DFT results

According to WC, Ga$_{4}$InAlAg$_{2}$La$_{2}$ (space group Pmm2, No. 25) has a density of states within about 0.2 eV of the Fermi level of 0.287 states/eV per atom.
According to r2SCAN+rVV10, CsK2Cd2Cl7 (space group I4/mmm) has an energy above hull of 25 meV/atom, a cohesive energy of 3.10 eV/atom and a density of 3.27 g/cm³.
At the PET-OMat-S (machine-learned potential) level, AuV$_{2}$ (space group C2/m, No. 12) shows a lowest optical phonon at the zone centre (negative if imaginary) of 90.52 cm⁻¹.
At the first-order quasi-harmonic phonons in HSE06 (with r2SCAN's k-mesh correction) level, zircon-type YAsO$_{4}$ shows a volume at 300 K with vibrations by HSE06 of 13.19 Å³ per atom and a share of the positive part of the expansion at 300 K that modes with a negative Grüneisen parameter cancel, by HSE06 of 13 %. Experimentally, YAsO4 (I41/amd) has a volume of 12.40 Å³/atom (diffraction).
At the r2SCAN+rVV10 level, HgRbSbSe$_{3}$ (space group P2$_{1}$/c, No. 14) shows a bulk over shear modulus of 1.65, a longitudinal sound speed of 2.44 km/s, a transverse sound speed of 1.41 km/s, a mean sound speed of 1.57 km/s, a Debye temperature of 149 K and a minimum lattice thermal conductivity of 0.30 W/(m K).
According to r2SCAN, CrNb$_{3}$N$_{3}$ (space group Immm, No. 71) has a formation energy of -0.95 eV/atom.
According to r2SCAN with HSE06 band edges, Mg on Y's site in Gd2S3-type Y2O3 (space group Pnma) (site 4c at 0.18 0.25 0.2, in the growth that favours it most) has a formation energy with Fermi level in mid gap of 0.84 eV.
According to r2SCAN+rVV10 with HSE06 band edges, a C atom occupying a P lattice site in ZnCaBaP$_{2}$ (space group Cmc2$_{1}$, No. 36) (Wyckoff position 4a (0, 0.16, 0.55)) has a zero phonon line (electron capture at charge 0) of 0.68 eV, a relaxation energy (electron capture at charge 0) of 0.30 eV, a mean phonon energy (electron capture at charge 0) of 24 meV, a lower bound on the Huang Rhys factor (electron capture at charge 0) of 12.2, a classical barrier to nonradiative capture (electron capture at charge 0) of 0.12 eV and an emission peak if radiative (electron capture at charge 0) of 0.38 eV.
According to optB86b-vdW, SnTe$_{3}$ (space group P2$_{1}$/m, No. 11) has a barrier to sliding of 20.35 meV/Å² and a barrier to sliding, at the harder gap if there are two of 20.35 meV/Å².
According to r2SCAN with the coupling to phonons, Mg$_{3}$B$_{4}$O (space group R$\bar{3}$m, No. 166) (spin-orbit: if heavy) has a Sommerfeld coefficient γ in r2SCAN, with any correction for spin-orbit coupling of 6.26 mJ/(mol K²).
According to HSE06, the AgScSrSSe$_{2}$ (110) surface (space group Cmcm, No. 63) (7.7 Å thin film) has a calculated band gap of 2.65 eV.
At the r2SCAN+rVV10 level, IrSbS (space group Pca21) shows a formation energy of -0.60 eV/atom.
At the SevenNet-l3i5 (machine-learned potential) level, Co$_{4}$ZrHf (space group F$\bar{4}$3m, No. 216) shows a volume of 13.7 Å³/atom.
According to MACE-MPA-0 (machine-learned potential), HfMg$_{2}$S$_{3}$O (space group Cm, No. 8) has a formation energy of -1.76 eV/atom.
At the r2SCAN+U+rVV10 level, MnTl$_{2}$CsBr$_{8}$ (space group P2/m, No. 10) shows a volume of 31.4 Å³/atom.
At the HSE06 level, Co$_{3}$NbP$_{4}$O$_{16}$ (space group Pm, No. 6) shows a calculated band gap of 1.82 eV.